Al3Ga (Pm-3m, #221) by DFT-r2SCAN => average vF 13.34 10⁵ m/s, Hill shear modulus 25.99 GPa, E_Hill 70.59 GPa, elastic modulus C11 115.4 GPa, elastic modulus C12 66.46 GPa, elastic modulus C44 27.07 GPa
Se2Te (C2, #5), -1.5% (010) biaxial strain by r2SCAN+D3(BJ) => E_strained − E_unstrained 2.391 meV atom⁻¹, mean in-plane stress (negative in compression) -0.882 GPa
BrH4InNa2O4 (P4/nmm, #129) by evGW0@PBEsol => calculated minimum direct band gap 6.148 eV
gamma-trisilicon tetranitride (Fd-3m, #227) by HSE06+D3 => enthalpy of formation -1.23 eV per atom; vs experiment: formation enthalpy = -776 kJ/mol (powder, oxide melt drop solution calorimetry)
CoMo4Nb5 (P4/mmm, #123) by DFT-r2SCAN => Drude plasma energy ħΩ_p 5.64 eV, square root of the mean-square Fermi velocity 5.54 ×10⁵ m/s, interconnect figure of merit ρλ 9.63 ×10⁻¹⁶ Ω m², ħω_p,min 4.36 eV, largest intraband plasma frequency 6.18 eV, product of resistivity and electron mean free path along the most favourable axis 8.03 ×10⁻¹⁶ Ω m²
Bi2O2Sr2Te3 (C2/m, #12) by HSE06 + SOC => σ/τ in the direction of maximum conductivity at zero doping and T = 900 K 0.12 ×10¹⁸ per Ω m s, intrinsic conductivity per relaxation time σ/τ at 600 K along the second most conductive axis 0.0028 ×10¹⁸ per Ω m s, intrinsic conductivity per relaxation time σ/τ at 900 K along the second most conductive axis 0.094 ×10¹⁸ per Ω m s
BaBi2F12 (P1, #1) by DFT-HSE06 => calculated smallest valence-to-conduction band separation at the same k-point 4.68 eV, calculated SOC-corrected band gap 4.66 eV, calculated lowest direct bandgap including spin-orbit interaction 4.72 eV
TaB4 (tantalum tetraboride) (P6_3/mmc, #194) by HISS+SOC => near-Fermi-level density of states (DOS, window half-width ≈ 0.2 eV) 0.174 states/eV per atom
C6H10S (C2/c, #15) by DFT-HSE06 => calculated smallest valence-to-conduction band separation at the same k-point 4.80 eV, calculated SOC-corrected band gap 4.72 eV
Ag4Ca5Ga (P4/mmm, #123) by DFT-r2SCAN => Drude plasma energy ħΩ_p 5.25 eV, square root of the mean-square Fermi velocity 6.64 ×10⁵ m/s, interconnect figure of merit ρλ 13.3 ×10⁻¹⁶ Ω m², ħω_p,min 4.41 eV, largest intraband plasma frequency 5.62 eV, product of resistivity and electron mean free path along the most favourable axis 11.2 ×10⁻¹⁶ Ω m²
Al2MoPt (P4/mmm, #123) by DFT-PBEsol (remark: doubtful: differences from other cells or methods may come from unequal k-meshes, smearings or other settings) => wavenumber of the lowest-lying optical phonon at the Brillouin zone centre (negative if imaginary) 110.7 cm⁻¹
ClFr2I4NbSe (I4mm, #107) by DFT-PBEsol (remark: doubtful) => mean high-frequency relative permittivity 5.592, orientationally averaged refractive index in the long-wavelength limit 2.365
C5H8NO3PS (P2_1/c, #14) by r2SCAN+rVV10 => enthalpy of formation -0.57 eV per atom
Ti4Si3Ge (C2/m) by r2SCAN+rVV10 (remark: doubtful: it includes the strain energy of another functional's geometry) => enthalpy of formation -0.53 eV per atom
MoO12Sb4 (I4/mmm, #139) by r2SCAN+U and HSE06 => highest polar LO phonon frequency 896 cm⁻¹
Pb4ZrTi3O12 (PZT 25/75) (I4mm, #107) by DFT-r2SCAN => compressive thermal stress along a per unit temperature rise in a fixed cell at 300 K 3.1 MPa/K, compressive thermal stress along b per unit temperature rise in a fixed cell at 300 K 3.1 MPa/K, thermal pressure coefficient along the c axis at 300 K 0.93 MPa/K
AlBaO6Os (P312, #149) by DFT-r2SCAN => electron effective mass for density of states calculations 13 mₑ, effective density of states in the conduction band at 300 K 1.2e+21 per cm³, energy distance to the next-lowest conduction band with the same spin orientation 0.03 eV, hole effective mass mh* 4.8 mₑ, DOS effective mass m*_DOS (holes) 4.2 mₑ, effective valence band density of states (300 K) 2.1e+20 per cm³
ZrTiPt2Pd4 (P4/mmm) by TM => near-Fermi-level density of states (DOS, window half-width ≈ 0.2 eV) 0.363 states/eV per atom
GeO9V3 (Cc, #9) by Boltzmann equation in the hybrid HSE06 (remark: without scattering by spins) => lattice thermal conductivity anisotropy ratio κ_max/κ_min at 300 K (BTE, HSE06) 1.30, lattice thermal conductivity along the least conductive direction at 300 K (BTE, HSE06) 1.84 W/(m·K), directionally averaged HSE06 κL at 300 K 2.1 W/(m·K)
CH10AlFN2O6P2 (Cmcm, #63), fluorine vacancy (VF), atomic chemical potentials pinned by the products of host decomposition by r2SCAN+rVV10 with HSE06 band edges (remark: further charges may be stable) => energy of defect formation with the Fermi level at the gap centre 1.87 eV
V2B3 (Cmcm) by DFT-r2SCAN => volumetric expansion from zero-point vibrations relative to the static lattice 0.88 % of volume, average atomic volume at 300 K 8.32 Å³/atom, density at 300 K 5.36 g cm⁻³, static bulk modulus 290 GPa, K(T = 0 K) 282 GPa, K(T = 300 K) 280 GPa; vs experiment: volume = 8.41 Å³/atom (diffraction)
Ca6O8Sn (Fm-3m, #225), (100) surface, O-terminated, with Ca4O2 beneath, from the bulk band edges by DFT-r2SCAN => surface IP 4.86 eV
Ir2Ti3Zn (P4/mmm, #123) by DFT-r2SCAN => Drude plasma energy ħΩ_p 4.65 eV, square root of the mean-square Fermi velocity 3.77 ×10⁵ m/s, interconnect figure of merit ρλ 8.98 ×10⁻¹⁶ Ω m², ħω_p,min 3.00 eV, largest intraband plasma frequency 5.29 eV, product of resistivity and electron mean free path along the most favourable axis 7.07 ×10⁻¹⁶ Ω m²
LaAl2 (lanthanum dialuminide) (Imma, #74) by DFT-r2SCAN => absorptive part of the interband relative permittivity at 3 eV 18, absorptive part of the interband relative permittivity at 5 eV 8.7
BNaPt3 (P6/mmm, #191) by DFT-r2SCAN => TCR at 300 K 0.37 % per K, specific electrical resistance at 77 K 1.5 μΩ cm, 300 K resistivity of a 8 nm line along the most conductive of the three axes 14 μΩ cm, current-weighted electron mean free path at 300 K 18 nm, transport relaxation time τtr (Drude model, 300 K) 21 fs, Wiedemann–Franz electronic thermal conductivity at 300 K 92 W/(m·K)
Ba4PbSe5 (I4, #79) by r2SCAN+rVV10 => mean Ba Bader volume 28.2 Å3, mean Pb Bader volume 29.0 Å3, mean Se Bader volume 41.4 Å3
Cu2HfP2 (P-3m1, #164) by DFT-r2SCAN => electric field gradient Vzz at Hf -3.01 ×10²¹ V/m², quadrupole asymmetry parameter for hafnium 0.00, magnitude of the Hf quadrupole coupling constant 246 MHz, position of the highest-frequency peak in the hafnium NQR spectrum 52.6 MHz, electric field gradient Vzz at Cu 0.68 ×10²¹ V/m², quadrupole asymmetry parameter for copper 0.00
Mg2TaN3 (C2/m), Tm on Mg's site, site 4g at 0 0.34 0 by r2SCAN with HSE06 band edges (remark: further charges may be stable; 4f levels left out) => E(+/0) - E_VBM 2.13 eV, E_CBM - E(+/0) 0.00 eV
AgAl5 (P1, #1), keeping the MgAl5 lattice by DFT-HSE06 => calculated bandgap energy 0.00 eV
InWZr2 (P4/mmm, #123) by DFT-r2SCAN => mean imaginary dielectric constant ε₂ due to interband transitions at wavelengths of 800 to 2500 nm 24
CHo2N2O2 (P-3m1, #164) by DFT-r2SCAN => εs 10.8
Ca15Cu16MgO32 (I4/mmm, #139) by r2SCAN+U => mean atomic volume 11.6 Å³/atom